Simulation summary

AuIn2 with tin occupying 3 out of 14 indium sites by r2SCAN meta-GGA -> volume change on formation from the elements 1.94 %, ΔHf -0.280 eV/atom, E_hull (compound itself excluded from the hull) 0.0017 eV/atom
amorphous As32Ge32Se36 by r²SCAN+rVV10 (remark: a learned potential made the glass) -> S_vib at room temperature 4.63 k_B per atom, zero-point energy per atom 28.3 meV per atom
Au3Pt3Te8 (space group R-3m) by r²SCAN+rVV10 -> E_above_hull 99 meV per atom, cohesion energy 3.76 eV atom⁻¹, density of states at the Fermi energy 0.45 per eV per atom, γ_band 14.7 mJ/(mol K²), density 9.76 g/cm^3, formation energy E_f calculated with spin–orbit coupling (SOC) -0.179 eV atom⁻¹
HfSc3As4 (space group Cmmm) by r2SCAN meta-GGA -> E_above_hull 0.0 meV per atom, cohesion energy 5.24 eV atom⁻¹, density of states at the Fermi energy 0.22 per eV per atom, γ_band 4.16 mJ/(mol K²), density 6.30 g/cm^3, formation energy E_f calculated with spin–orbit coupling (SOC) -1.502 eV atom⁻¹
Ti6PdPt (space group Pm-3) by PBEsol+DMFT -> coefficient of the T-linear term in the electronic heat capacity 35.104 mJ/(mol K²)
Mg7Li5 (space group C2/m) by r2SCAN meta-GGA -> E_above_hull 7 meV per atom, cohesion energy 1.70 eV atom⁻¹, density of states at the Fermi energy 0.33 per eV per atom, γ_band 9.4 mJ/(mol K²), density 1.36 g/cm^3
calcite-type MgCO3, at 15 gigapascals by DFT (PBEsol) -> lowest q = 0 optical phonon frequency ν_opt (minus sign if imaginary) 223.1 cm⁻¹, mean linear expansion coefficient α at room temperature 6.140 ×10⁻⁶ K⁻¹, thermodynamic Grüneisen parameter γth at room temperature 1.144, isobaric heat capacity at room temperature 71.45 J/(mol K), S_298.15 55.95 J/(mol K) [observed: MgCO3 (R-3c) at ambient pressure: heat capacity 75.5 J/(mol K) (298.15 K, evaluated table of thermochemical data); MgCO3 (calcite, R-3c) at ambient pressure: linear thermal expansion coefficient 11 10⁻⁶/K; MgCO3 (magnesite, R-3c) at ambient pressure: Grüneisen parameter 1.32 (298 K), standard entropy 65.7 J/(mol K) (298.15 K)]
PdTi2 (space group Fmmm) by PBEsol+DMFT -> coefficient of the T-linear term in the electronic heat capacity 5.094 mJ/(mol K²)
GaMn4Ta (space group F-43m) by r2SCAN meta-GGA -> E_above_hull 158 meV per atom, cohesion energy 3.95 eV atom⁻¹, density of states at the Fermi energy 0.73 per eV per atom, γ_band 10.32 mJ/(mol K²), density 9.79 g/cm^3, formation energy E_f calculated with spin–orbit coupling (SOC) -0.001 eV atom⁻¹
La5NiFe4O15 (space group C2/m) by r²SCAN+U -> E_above_hull 10 meV per atom, density of states at the Fermi energy 0.03 per eV per atom, γ_band 2.0 mJ/(mol K²), density 6.72 g/cm^3
Mn3Si (space group Pmm2) by r2SCAN meta-GGA -> E_above_hull 121 meV per atom, cohesion energy 3.75 eV atom⁻¹, density of states at the Fermi energy 0.64 per eV per atom, γ_band 6.08 mJ/(mol K²), density 6.18 g/cm^3 [observed: Mn3Si (Fm-3m): Sommerfeld coefficient 68.8 mJ/(mol K²) (roughly, at low temperatures, from the heat capacity, on a polycrystal); Mn3Si (β): density 6.6 g/cm³ (high-temperature form)]
Ni3Ca2As (space group R-3m) by PBEsol+DMFT -> coefficient of the T-linear term in the electronic heat capacity 9.120 mJ/(mol K²)
AlV6As (space group Pm-3) by r2SCAN meta-GGA -> E_above_hull 50 meV per atom, cohesion energy 4.66 eV atom⁻¹, density of states at the Fermi energy 1.24 per eV per atom, γ_band 23.36 mJ/(mol K²), density 6.33 g/cm^3
Mo2WVNb (space group P2_1/m) by r2SCAN meta-GGA -> E_above_hull 48 meV per atom, cohesion energy 6.14 eV atom⁻¹, density of states at the Fermi energy 0.53 per eV per atom, γ_band 6.20 mJ/(mol K²), density 11.04 g/cm^3, formation energy E_f calculated with spin–orbit coupling (SOC) -0.068 eV atom⁻¹
Fe5Ge2 (space group C2/m) by r2SCAN meta-GGA -> E_above_hull 59 meV per atom, cohesion energy 4.45 eV atom⁻¹, density of states at the Fermi energy 0.52 per eV per atom, γ_band 8.54 mJ/(mol K²), density 8.06 g/cm^3
alpha-Zr by r2SCAN meta-GGA -> constant-volume heat capacity (Cv, 50 K) 9.4 J/(mol K), constant-volume heat capacity (Cv, 100 K) 18.5 J/(mol K), constant-volume heat capacity (Cv, 200 K) 23.0 J/(mol K), constant-volume heat capacity (Cv, 298 K) 24.1 J/(mol K), constant-volume heat capacity (Cv, 600 K) 24.7 J/(mol K), constant-volume heat capacity (Cv, 1000 K) 24.9 J/(mol K) [observed: heat capacity 25.6 J/(mol K) (hexagonal, 298 K)]